r²SCAN gives Li2PdAg2 (P4/mmm) a ΔHf of -0.24 eV per atom.
r²SCAN gives BaCu6P2 (P4/mmm) a ΔHf of -0.38 eV per atom.
r2SCAN+rVV10 predicts that Ca2CuCd2P3 (P63/mmc) has a ΔHf of -0.80 eV per atom.
r²SCAN predicts that Zr5PdSb3 (P63/mcm) has a ΔHf of -0.83 eV per atom.
SevenNet-0 (machine-learned potential) gives Zr2TiC3 (P-3m1) a ΔHf of -0.82 eV per atom.
In the lab, SbTeI (C2/m) shows a formation enthalpy of -55.9 kJ/mol (at 298 K, by electromotive force measurements). r2SCAN+rVV10 predicts that SbTeI (Pnma) has a ΔHf of -0.26 eV per atom.
r²SCAN gives Co2Ga2Ge (P-3m1) a ΔHf of -0.15 eV per atom.
r2SCAN+rVV10 predicts that Mo5GeB2 (I4/mcm) has a ΔHf of -0.33 eV per atom.
PBE predicts that Mg2Ni3N (R-3m) has a ΔHf of 0.13 eV per atom.
r²SCAN gives CuNi2(HPO4)2(OH)2 (P21/c) a ΔHf of -1.58 eV per atom.
PBE gives MoSTe (P63mc) (remark: doubtful: it includes the strain energy of another functional's geometry) a ΔHf of -0.49 eV per atom.
Experiment gives GaSb (F-43m) a formation enthalpy of -41.8 kJ/mol (298 K). PBE predicts that wurtzite GaSb (P63mc) has a ΔHf of -0.15 eV per atom.
PBE gives HfVW (Imma) a ΔHf of -0.11 eV per atom.
r²SCAN gives Al2SnO5 (Cmcm) a ΔHf of -2.67 eV per atom.
r2SCAN+rVV10 predicts that SrPb2As2 (R-3m) has a ΔHf of -0.68 eV per atom.
SevenNet-0 (machine-learned potential) gives HfWVC2 (R3m) a ΔHf of -0.48 eV per atom.
PBEsol predicts that RbLu2TaO6 (P21) has a ΔHf of -3.10 eV per atom.
r2SCAN+U predicts that NaCo2O4 (P21/m) has a ΔHf of -1.33 eV per atom.
vdW-DF2 predicts that NbRuRhCu (P4mm) (remark: doubtful: it includes the strain energy of another functional's geometry) has a ΔHf of -0.14 eV per atom.
PBEsol gives ordered Mg0.5Zn0.5Te (R3m) a ΔHf of -0.59 eV per atom.
r2SCAN+rVV10 gives Rh4Pt2Hg7Pb5 (Cm) a ΔHf of -0.09 eV per atom.
r2SCAN+rVV10 gives Ag3Au2In5Se10 (C2) a ΔHf of -0.44 eV per atom.
PBE predicts that TaWSi4 (Cmmm) (remark: doubtful: it includes the strain energy of another functional's geometry) has a ΔHf of -0.39 eV per atom.
r²SCAN predicts that half-Heusler LiMgBi has a ΔHf of -0.54 eV per atom.
r²SCAN gives Al8C3N4 (R-3m) a ΔHf of -0.86 eV per atom.
r²SCAN gives Ti2TcRu (P4/mmm) a ΔHf of -0.69 eV per atom.
r²SCAN predicts that NaRh2O4 (Fd-3m) has a ΔHf of -1.15 eV per atom.
r2SCAN+rVV10 predicts that SbOI (C2/m) has a ΔHf of -0.93 eV per atom.
r²SCAN predicts that KNi5As3 (Cmcm) has a ΔHf of -0.36 eV per atom.
Measurements on PbSe (clausthalite, Fm-3m) find a formation enthalpy of -24.6 kcal/mol. PBE gives PbSe (I4/m) a ΔHf of -0.48 eV per atom.
r2SCAN+rVV10 predicts that 3R-Ta2CS2 (R-3m) has a ΔHf of -1.08 eV per atom.
r2SCAN+rVV10 predicts that Ba3ScPo2Se3 (P63/mcm) has a ΔHf of -1.98 eV per atom.